Simulation summary

Q: What does r2SCAN give for orthorhombic LaYO₃?
A: The bulk modulus B is 144 GPa.

Q: What does r2SCAN give for YGa in Cmcm?
A: The bulk modulus B is 72 GPa.

Task: estimate the PBEsol result for FeCoAl2 in Fm-3m.
Answer: bulk modulus B 195 GPa

Task: estimate the r²SCAN+rVV10 result for Ag₃TaSe₂S₂ in Cmm2.
Answer: bulk modulus B 25 GPa

Task: estimate the r2SCAN result for Cu₂Si₃B₂S₁₀ in C222.
Answer: bulk modulus B 66 GPa

Task: estimate the HISS result for CrB-type YGe.
Answer: bulk modulus B 88 GPa

Q: What does r²SCAN+rVV10 give for C13H14FIN2 in P-1?
A: The bulk modulus B is 11 GPa.

Task: estimate the r2SCAN result for LaAlH₆ in R3̄m.
Answer: bulk modulus B 69 GPa

Task: estimate the r2SCAN result for Ca₆AgZn₅ in Cmmm.
Answer: bulk modulus B 38 GPa

Q: What does r2SCAN give for orthorhombic MnP in Pnma?
A: The bulk modulus B is 106 GPa.
In the lab, it shows a bulk modulus of 116 GPa (MnP-type orthorhombic, high-pressure diffraction).

Q: What does r2SCAN give for ZrOF2 in Pnna?
A: The bulk modulus B is 31 GPa.

Task: estimate the r2SCAN result for Sc₂MgRu in P4/mmm.
Answer: bulk modulus B 74 GPa

Task: estimate the PET-MAD-S 1.6 (machine-learned potential) result for Rb₂ZnCl₄ in I4/mmm.
Answer: bulk modulus B 23 GPa

Task: estimate the r²SCAN+rVV10 result for Bi₃SbSe₆ in R3m.
Answer: bulk modulus B 34 GPa

Q: What does r²SCAN+rVV10 give for Ba₃₂Ga₁₂O in P1?
A: The bulk modulus B is 16 GPa.

Q: What does r2SCAN give for K₂Sb₄O₁₁ in R3̄c?
A: The bulk modulus B is 167 GPa.

Task: estimate the r2SCAN result for Ba₈Sr₆Ni in R3̄.
Answer: bulk modulus B 10 GPa

Task: estimate the r2SCAN result for Au₂InGe₃As in Pmma.
Answer: bulk modulus B 75 GPa

Task: estimate the RPBE result for rock-salt LaS in Fm-3m.
Answer: bulk modulus B 74 GPa
In the lab, it shows a bulk modulus of 89 GPa (powder, synchrotron X-ray diffraction in a diamond anvil cell).

Task: estimate the r²SCAN+rVV10 result for ZrGeSb in P4/nmm.
Answer: bulk modulus B 109 GPa

Task: estimate the r2SCAN result for Ba₂Pt₆GeAs in R3̄m.
Answer: bulk modulus B 118 GPa

Task: estimate the r2SCAN result for NaAs in P2₁/c.
Answer: bulk modulus B 28 GPa

Task: estimate the r²SCAN+U+rVV10 result for Ti₂SnO₆ in P3̄1m.
Answer: bulk modulus B 226 GPa

Q: What does PET-OMAD-S (machine-learned potential) give for Au7Ag5 in C2/m?
A: The bulk modulus B is 136 GPa.

Q: What does PET-MAD-S 1.6+D3(BJ) (machine-learned potential) give for BaAsBS₄ in C2/m?
A: The bulk modulus B is 28 GPa.

Q: What does PBEsol give for CaYCu₄ in F4̄3m?
A: The bulk modulus B is 85 GPa.

Q: What does HSE06 give for BaMnCoP2 in I-4m2?
A: The bulk modulus B is 97 GPa.

Task: estimate the r2SCAN result for ScCoRhSi2 in I-4m2.
Answer: bulk modulus B 173 GPa

Q: What does r2SCAN give for Zr₂Rh₃Zn₂ in C2/m?
A: The bulk modulus B is 148 GPa.

Task: estimate the r2SCAN result for Sc₃InS in Pm3̄m.
Answer: bulk modulus B 81 GPa

Q: What does r2SCAN give for Sr₂O(CN₂) in Pnma?
A: The bulk modulus B is 57 GPa.

Q: What does r²SCAN+rVV10 give for K₂Mo₂O₇ in P1̄?
A: The bulk modulus B is 37 GPa.